compound; symmetry; system; functional; remark; result; observed
Heusler MnRu₂Si; No. 225; -; revPBE+D3; -; lattice constant a 5.832 Å; a = 5.887 Å (powder)
Fe₂MgB₄; No. 71; -; DFT (r2SCAN); -; resistivity times mean free path along worst axis 80.9 ×10⁻¹⁶ Ω m²; -
Hf₄GeC₂; No. 63; -; DFT (r2SCAN); -; energy of formation -0.90 eV/atom; -
IrTi₃S₈; No. 166; -; r2SCAN+rVV10; -; "exfoliation energy 19.8 meV/Å²; exfoliation energy 64 meV/atom; exfoliation energy from a better stacking 22.0 meV/Å²; layer states at Fermi level 0.45 per eV per atom; layer work function 6.20 eV"; -
Cu₄AgDy; No. 216; -; DFT (r2SCAN); -; energy of formation -0.19 eV/atom; -
Zn₉Ni₂La₃; No. 71; -; DFT (r2SCAN); -; energy of formation -0.32 eV/atom; -
TaScB₄; No. 71; (102)-oriented surface; DFT (r2SCAN); -; surface energy 3.12 J/m2; -
In4AlAs4Sb; R3m; -; DFT (r2SCAN); -; lowest optical phonon at the zone centre (negative if imaginary) 29.21 cm⁻¹; -
Rh₂FeSe₄; No. 12; -; DFT (r2SCAN); -; "mean phonon frequency (Fe) 129 cm-1; mean phonon frequency (Rh) 171 cm-1; mean phonon frequency (Se) 164 cm-1"; -
MnLi₂Cl₆; No. 14; -; r2SCAN+U; -; "energy above hull 37 meV/atom; density 2.40 g/cm³"; -
MnHf₂; No. 164; -; r2SCAN + SOC; -; orbital moments (spins along a, Mn) -0.035 μB; -
GaZnRhBa; No. 160; -; DFT (r2SCAN); -; "reflectance (450 nm) 53 %; reflectance (550 nm) 55 %; reflectance (633 nm) 53 %; reflectance (650 nm) 54 %"; -
SnTi₂; No. 194; +2.4% shear strain between [1-100] and [0001]; DFT (r2SCAN); doubtful: the average over energy may be far from the value at the Fermi level itself, and can even change the other way; density of states within about 0.2 eV of the Fermi level 0.477 states/eV per atom; -
MgCs₂H₄; No. 139; -; DFT (r2SCAN); -; highest polar longitudinal frequency 1101 cm-1; -
C14 ScFe2; P63/mmc; -; DFT (r2SCAN); -; net moment 1.14 μB/atom; net moment 0.967 μB/atom (at 4.2 K, by magnetometry)
double perovskite OsZnBa₂O₆; -; -; DFT (r2SCAN); -; "electrons per atom (filled shells, O 2p) 5.1; band centre from the Fermi level (filled shells, O 2p) -3.54 eV"; -
wurtzite gallium nitride; No. 186; boron–vacancy defect pair (B_Ga–V_Ga); hybrid DFT (HSE06); B_Ga–v_Ga can rearrange into a lower defect; "net spin moment (charge -1) 2 μB; net spin moment (charge -2) 1 μB; net spin moment (charge -3) 0 μB"; -
cubic Pt (100) on top of monoclinic HfSe₃ (001); -; -; r2SCAN+rVV10 with HSE06 band edges; this method failed a lab check: a barrier's change between two metals on one substrate; "electron barrier 0.09 eV; hole barrier 0.73 eV"; -
SnCdCu₂Se₃S; No. 8; nitrogen at the sulfur position (N_S), in the growth that favours it most; r2SCAN with HSE06 band edges; -; formation energy with Fermi level in mid gap 2.90 eV; -
low-temperature argyrodite Li₆AsS₅I; -; n-type carriers; r2SCAN + SOC; -; "Seebeck coefficient at 600 K (doping 1e+18 per cm³) -447 μV/K; Seebeck coefficient at 600 K (doping 1e+19 per cm³) -254 μV/K"; -
In₄PtSc₅; No. 123; -; DFT (r2SCAN); -; "interband ε2 (0.5 eV) 46; interband ε2 (0.75 eV) 29; interband ε2 (1 eV) 27; interband ε2 (1.25 eV) 19; interband ε2 (1.5 eV) 16; interband ε2 (2 eV) 15"; -
Rh₃YC; No. 221; -; DFT (r2SCAN); -; "interband ε2 (0.5 eV) 19; interband ε2 (0.75 eV) 22; interband ε2 (1 eV) 27; interband ε2 (1.25 eV) 30; interband ε2 (1.5 eV) 24; interband ε2 (2 eV) 24"; -
In₃Gd₅O; No. 140; -; DFT (r2SCAN); without LO-TO splitting; top optical phonon 385 cm-1; -
Nb₂RaFr₂O₇; No. 12; -; r2SCAN shifted to the HSE06 gap; -; "onset of direct absorption at 1 per μm 4.54 eV; theoretical onset above band gap 0.78 eV; onset of direct absorption at 10 per μm 5.06 eV; direct absorption at 589 nm 0.00 per μm; efficiency of an ideal solar cell 0.5 μm thick by direct absorption 0.0 %"; -
Ni₂Sc₃Y; No. 26; -; DFT (r2SCAN); -; energy of formation -0.27 eV/atom; -
lithium hexahydridoplatinate(IV) (Li₂PtH₆); No. 225; n-type carriers; r2SCAN + SOC; -; "Seebeck coefficient at 600 K (doping 1e+18 per cm³) -564 μV/K; Seebeck coefficient at 600 K (doping 1e+19 per cm³) -367 μV/K; Seebeck coefficient at 600 K (doping 1e+20 per cm³) -180 μV/K; Seebeck coefficient at 600 K (doping 1e+21 per cm³) -52 μV/K"; -
cubic Au (110) on an orthorhombic SrV₂O₆ (001) substrate; -; -; r2SCAN+rVV10; -; "shortest distance across 2.27 Å; interface dipole 0.450 eV"; -
4H-silicon carbide; -; magnesium–scandium defect pair (Mg_Si–Sc_Si); DFT (r2SCAN); -; "transition level above valence band (+1/0) -0.14 eV; transition level above valence band (0/-1) 0.33 eV; transition level above valence band (-1/-2) 0.77 eV; transition level above valence band (-2/-3) 1.50 eV"; -
CrYGeO₅; No. 55; at 600 K; r2SCAN+U; -; "frequency below which heat is carried (50%) 75 cm-1; frequency below which heat is carried (90%) 252 cm-1"; -
GaZnNb₄; No. 124; -; DFT (r2SCAN); -; energy of formation -0.18 eV/atom; -
Ru3Al2Si3; P-1; Si on Al's site, site 2i at 0.42 0.67 0.06; DD-RSH-CAM; further charges may be stable; "transition level above valence band (+1/0) 0.42 eV; transition level below conduction band (+1/0) 0.00 eV"; -
Ca2AuGe2; C2/m; Ta substituting for Ca (11-fold site), 1 in 12; DFT-PBEsol; -; substitution energy 2.97 eV; -